Computed values

formula & space group & system & theory & remark & result & expt. \\
\hline
Mg2TaCo5B2 & P4/mbm, no. 127 & - & r²SCAN & - & energy above hull 109 meV/atom; cohesive energy 4.88 eV/atom; states at Fermi level 0.29 per eV per atom; unenhanced Sommerfeld coefficient 6.8 mJ/(mol K²); density 8.14 g/cm³; formation energy with spin-orbit coupling -0.146 eV/atom & - \\
HgIn4Te2Se & P2/m, no. 10 & - & r²SCAN+rVV10 & - & energy above hull 48 meV/atom; cohesive energy 2.72 eV/atom; states at Fermi level 0.37 per eV per atom; unenhanced Sommerfeld coefficient 7.04 mJ/(mol K²); density 7.46 g/cm³; formation energy with spin-orbit coupling -0.347 eV/atom & - \\
Y2CuZnAs2O2 & P-4m2, no. 115 & - & r²SCAN & - & isochoric heat capacity (50 K) 52.0 J/(mol K); isochoric heat capacity (100 K) 108.0 J/(mol K); isochoric heat capacity (200 K) 158.4 J/(mol K); isochoric heat capacity (298 K) 176.8 J/(mol K); isochoric heat capacity (600 K) 192.8 J/(mol K); isochoric heat capacity (1000 K) 196.8 J/(mol K) & - \\
Ti6Rh5Cu & Immm, no. 71 & - & r²SCAN & - & energy above hull 40 meV/atom; cohesive energy 5.61 eV/atom; states at Fermi level 0.96 per eV per atom; unenhanced Sommerfeld coefficient 27.1 mJ/(mol K²); density 8.18 g/cm³ & - \\
ScMgSn & I4/mmm, no. 139 & - & r²SCAN & - & energy above hull 0.0 meV/atom; cohesive energy 3.53 eV/atom; states at Fermi level 0.32 per eV per atom; unenhanced Sommerfeld coefficient 2.25 mJ/(mol K²); density 4.54 g/cm³; formation energy with spin-orbit coupling -0.532 eV/atom & - \\
Mn4Pd5 & I4/mmm, no. 139 & cell parameters taken from Mn4Co5 & PBEsol+DMFT & - & electronic heat capacity coefficient γ 49.446 mJ/(mol K²) & - \\
MoZn & Fd-3m, no. 227 & - & r²SCAN, harmonic & - & ratio of the lowest phonon gap's upper edge to its lower (1 if there is no gap) by r2SCAN 1.07; zero-point energy by r2SCAN 31.7 meV per atom; vibrational entropy at 298 K by r2SCAN 66.4 J/(mol K) & - \\
Zr4Hf3TiGe4 & I-42m, no. 121 & cell parameters taken from Zr4TiNb3Ge4 & PBEsol+DMFT & - & electronic heat capacity coefficient γ 19.34 mJ/(mol K²) & - \\
ScMn4As2 & P42/mnm, no. 136 & - & r²SCAN & - & energy above hull 105 meV/atom; cohesive energy 3.75 eV/atom; states at Fermi level 0.48 per eV per atom; unenhanced Sommerfeld coefficient 7.91 mJ/(mol K²); density 6.37 g/cm³ & - \\
SrCoF5 & C2/c & - & r²SCAN+U & - & vibrational entropy (50 K) 21.0 J/(mol K); vibrational entropy (100 K) 60.9 J/(mol K); vibrational entropy (200 K) 135.1 J/(mol K); vibrational entropy (298 K) 191.1 J/(mol K); vibrational entropy (600 K) 303.1 J/(mol K); vibrational entropy (1000 K) 389.9 J/(mol K) & - \\
Ca6Pb2N & Fm-3m, no. 225 & - & r²SCAN & - & energy above hull 0.0 meV/atom; cohesive energy 3.39 eV/atom; states at Fermi level 0.002 per eV per atom; unenhanced Sommerfeld coefficient 0.045 mJ/(mol K²); density 4.50 g/cm³; formation energy with spin-orbit coupling -0.849 eV/atom & - \\
ZrMoZn4 & F-43m, no. 216 & (111)-plane biaxial strain: -0.5% & PBEsol+DMFT & - & electronic heat capacity coefficient γ 5.922 mJ/(mol K²) & - \\
VZrPtS6 & P3m1, no. 156 & cell parameters taken from HfZrPtS6 & PBEsol+DMFT & - & electronic heat capacity coefficient γ 70.974 mJ/(mol K²) & - \\
SrIr2CuGa4 & R-3m & - & r²SCAN & - & energy above hull 103 meV/atom; cohesive energy 4.34 eV/atom; states at Fermi level 0.50 per eV per atom; unenhanced Sommerfeld coefficient 9.52 mJ/(mol K²); density 9.42 g/cm³; formation energy with spin-orbit coupling -0.421 eV/atom & - \\
Rb3CrO4 & I-42m, no. 121 & cell parameters taken from K3CrO4 & PBEsol+DMFT & - & electronic heat capacity coefficient γ 93.76 mJ/(mol K²) & - \\
CaMn2Si2 & I4/mmm, no. 139 & - & r²SCAN & - & energy above hull 0.0 meV/atom; cohesive energy 4.07 eV/atom; states at Fermi level 0.33 per eV per atom; unenhanced Sommerfeld coefficient 3.95 mJ/(mol K²); density 3.89 g/cm³ & - \\
NiPt & Pm, no. 6 & - & r²SCAN & - & energy above hull 37 meV/atom; cohesive energy 5.26 eV/atom; states at Fermi level 0.77 per eV per atom; unenhanced Sommerfeld coefficient 3.60 mJ/(mol K²); density 15.84 g/cm³; formation energy with spin-orbit coupling -0.085 eV/atom & NiPt (P4/mmm): formation enthalpy = -0.096 eV/atom (298 K, calorimetry); Pt0.5Ni0.5 (alloy, disordered fcc, Fm-3m): Sommerfeld coefficient = 12.81 mJ/(mol K²) (polycrystal, disordered, low-temperature specific heat) \\
Bi12HfO20 & I23, no. 197 & - & r²SCAN, harmonic & - & ratio of the lowest phonon gap's upper edge to its lower (1 if there is no gap) by r2SCAN 1.12; zero-point energy by r2SCAN 48.2 meV per atom; vibrational entropy at 298 K by r2SCAN 977 J/(mol K) & - \\
Sr8InGa2 & C2/m, no. 12 & - & r²SCAN & - & energy above hull 14 meV/atom; cohesive energy 2.34 eV/atom; states at Fermi level 0.32 per eV per atom; unenhanced Sommerfeld coefficient 8.4 mJ/(mol K²); density 3.66 g/cm³ & - \\
Sr5Mg4Al & P4/mmm, no. 123 & - & r²SCAN & - & energy above hull 58 meV/atom; cohesive energy 2.00 eV/atom; states at Fermi level 0.81 per eV per atom; unenhanced Sommerfeld coefficient 19.1 mJ/(mol K²); density 2.62 g/cm³ & - \\
Nb3SeS & Cmcm, no. 63 & - & PBEsol+DMFT & - & electronic heat capacity coefficient γ 4.350 mJ/(mol K²) & - \\
MgLaCo2P2 & P-3m1, no. 164 & - & PBEsol+DMFT & - & electronic heat capacity coefficient γ 10.206 mJ/(mol K²) & - \\
Pr2Pd3Ge5 & Ibam, no. 72 & - & r²SCAN & - & energy above hull 0.0 meV/atom; states at Fermi level 0.30 per eV per atom; unenhanced Sommerfeld coefficient 7.1 mJ/(mol K²); density 8.32 g/cm³ & - \\
Nb3MoSeS7 & R3m & - & r²SCAN+rVV10 & - & energy above hull 15 meV/atom; cohesive energy 5.34 eV/atom; states at Fermi level 0.45 per eV per atom; unenhanced Sommerfeld coefficient 12.8 mJ/(mol K²); density 4.80 g/cm³ & - \\
MgIrPd2B & P4/mmm, no. 123 & - & r²SCAN & - & energy above hull 97 meV/atom; cohesive energy 5.08 eV/atom; states at Fermi level 0.10 per eV per atom; unenhanced Sommerfeld coefficient 1.10 mJ/(mol K²); density 10.39 g/cm³; formation energy with spin-orbit coupling -0.425 eV/atom & - \\
TiNb2Ga3 & P2/m, no. 10 & - & PBEsol+DMFT & - & electronic heat capacity coefficient γ 6.708 mJ/(mol K²) & - \\
YMnRuP2 & I-4m2, no. 119 & - & PBEsol+DMFT & - & electronic heat capacity coefficient γ 7.420 mJ/(mol K²) & - \\
crystalline FeSn2 & - & - & r²SCAN & - & volume change on forming from the elements -13.20 %; heat of formation 17.88 kJ/mol; energy above competing phases 17.88 kJ/mol & - \\
Hf2MnRh & P4/mmm, no. 123 & - & r²SCAN & - & entropy at 298.15 K 135.20 J/(mol K) & - \\
Zr6RuSe2 & P-62m, no. 189 & - & r²SCAN & - & energy above hull 64 meV/atom; cohesive energy 5.86 eV/atom; states at Fermi level 0.69 per eV per atom; unenhanced Sommerfeld coefficient 14.58 mJ/(mol K²); density 7.47 g/cm³ & - \\
BaCaMo2O8 & I-4 & - & GGA-PBEsol & - & mean electronic relative permittivity 3.866; mean linear thermal expansion coefficient at 300 K 15.25 10⁻⁶/K; mean Grüneisen parameter at 300 K 1.453; heat capacity at constant pressure at 300 K 235.8 J/(mol K); entropy at 298.15 K 282.7 J/(mol K); long-wavelength refractive index (mean over directions) 1.966 & - \\
amorphous Ga0.2Si0.34Te0.3Se0.16 & - & - & r²SCAN+rVV10 & a learned potential made the glass & vibrational entropy at 300 K 4.25 k_B per atom; zero-point energy 35.7 meV/atom & - \\